DFT-r2SCAN gives Au1 Y6 Zn5 (Cmmm) an interband imaginary permittivity ε″ at 0.5 eV of 49, an interband imaginary permittivity ε″ at 0.75 eV of 22, an interband imaginary permittivity ε″ at 1 eV of 16, an interband imaginary permittivity ε″ at 1.25 eV of 18, an interband imaginary permittivity ε″ at 1.5 eV of 19 and an interband imaginary permittivity ε″ at 2 eV of 16. DFT-PBEsol gives Pb1 Sn4 Te5 (R3̄m) a single-crystal elastic constant C44 of 49.08 GPa, a Poisson's ratio from the Hill-averaged bulk and shear moduli of 0.241, a longitudinal acoustic velocity (polycrystalline average) of 3.502 km s⁻¹, a transverse sound velocity v_t of the polycrystalline aggregate of 2.045 km s⁻¹ and a Debye characteristic temperature from elastic data of 213.7 K. DFT-r2SCAN gives Ni1 Pt1 Rh2 (P4/mmm) a ρλ figure of merit along the worst transport axis of 5.31 ×10⁻¹⁶ Ω m² and a transport spin polarization of -8 %. r2SCAN+rVV10 gives Mg1 Sc6 Te8 (Fm3̄m) an interband imaginary permittivity ε″ at 0.5 eV of 4.5, an interband imaginary permittivity ε″ at 0.75 eV of 6.7, an interband imaginary permittivity ε″ at 1 eV of 5.9, an interband imaginary permittivity ε″ at 1.25 eV of 3.3, an interband imaginary permittivity ε″ at 1.5 eV of 1.8 and an interband imaginary permittivity ε″ at 2 eV of 2.9. DFT-r2SCAN predicts that NaHgSe (C2/m) (-1% uniaxial strain along [001]) has a hole effective mass (harmonic mean over directions) of 0.500 m_e. dielectric-dependent PBE0 predicts that a film of amorphous Hf₀.₇Ga₀.₃O₁.₈₅ on GaN (remark: a learned potential made the glass) has a theoretical forbidden gap width of the dielectric of 5.968 eV. r2SCAN+D3(BJ) gives C5 Fe1 O5 (C2/c) a maximum distance from O to its first-shell neighbors of 1.145 angstrom. r2SCAN with HSE06 band edges predicts that interstitial niobium (Nbᵢ) in Cu1 Nb3 O8 (P2₁/c) has an unpaired-electron count n_unp at a net charge of +1 of 0.00, an unpaired-electron count n_unp at a net charge of 0 of 1 and an unpaired-electron count n_unp at a net charge of -1 of 0.00. r2SCAN+rVV10 predicts that Np1 S4 Sr2 (Pbam) has an atomic volume of 26.4 Å3/atom. r2SCAN+rVV10 gives Ti₂AlN(101̄0) (P6₃/mmc)/CdSe(110) (F4̄3m) (remark: this method failed a lab check: work of separation) a work per unit area to separate the interface into two free surfaces of 0.972 J/m2. DFT-r2SCAN gives Hf3 Pt5 (P4/mmm) a DOS at E_F with SOC of 0.39 per eV per atom and a SOC-corrected cohesive energy of 6.62 eV atom⁻¹. DFT-HSE06 predicts that ordered RuI₂.₅Br₀.₅ (Amm2) has a theoretical minimum direct band gap of 0.78 eV, a theoretical E_g^SOC of 0.80 eV and a theoretical smallest direct gap including spin–orbit coupling (SOC) of 0.86 eV. DFT-r2SCAN gives ScNi2B4 (Immm) a spectral extent of optical hyperbolicity of 0.00 eV and a ⟨ε_2^inter⟩ (800–2500 nm) of 23. DFT-r2SCAN predicts that Nb1 Ti1 Y1 (Pm) has a maximum local moment m_max of 0.92 μB, a μ_0M_s of 0.00 T, an abs((N_↑ − N_↓)/(N_↑ + N_↓)) at E_F of 0.00 % and an energy change from FM to the most stable non-FM ordering of -30 meV per magnetic atom. r2SCAN+U predicts that spinel MnFe₂O₄ has an atomic volume of 11.1 Å3/atom. Experimentally, it has a volume of 10.96 Å³/atom (diffraction). DFT-r2SCAN gives Hf3Ga2 (P4/mbm) a mass density of 11.72 g/cc, an E_compound − E_competing phases of 15 meV/atom, a cohesive energy E_c of 5.47 eV atom⁻¹ and a density of states at the Fermi energy of 0.92 per eV per atom. DFT-r2SCAN gives O5 Rh1 Sc2 (Cmcm) a mass density of 4.44 g/cc, an E_compound − E_competing phases of 149 meV/atom and a cohesive energy E_c of 6.08 eV atom⁻¹. vdW-DF-cx predicts that CdSn2ZnO4 (Imm2) has an electron band mass of 0.75 m_e. DFT-r2SCAN gives Sb1 Sc2 Se1 (Pmmn) an average Bader volume per Sc atom of 12.0 Å3, an average Bader volume per Sb atom of 37.8 Å3 and an average Bader volume per Se atom of 31.7 Å3. r2SCAN+U predicts that Br1 Fe1 O2 Ra1 (Cmcm) has a conduction-band effective mass along c of 0.97 m_e and an effective mass of electrons along the crystallographic a axis of 8.5 m_e. r2SCAN with HSE06 band edges gives interstitial N in Ba4TiN4 (P-1) an unpaired-electron count n_unp at a net charge of +1 of 2, an unpaired-electron count n_unp at a net charge of 0 of 1 and an unpaired-electron count n_unp at a net charge of -1 of 0.00. r2SCAN+rVV10 predicts that a-Sb₁₁Se₃₉Te₅₀ (remark: a learned potential made the glass) has a ρ of 5.39 g/cc. DFT-r2SCAN predicts that MgZrAu2 (Fm-3m) has a 11 component of the elastic stiffness tensor in Voigt notation of 156 GPa, a 12 component of the elastic stiffness tensor in Voigt notation of 113 GPa and a 44 component of the elastic stiffness tensor in Voigt notation of 50.8 GPa. DFT-HSE06 predicts that F5 O1 Rb2 Tl1 V1 (I4mm) has a theoretical minimum direct band gap of 4.21 eV and a theoretical E_g^SOC of 4.19 eV.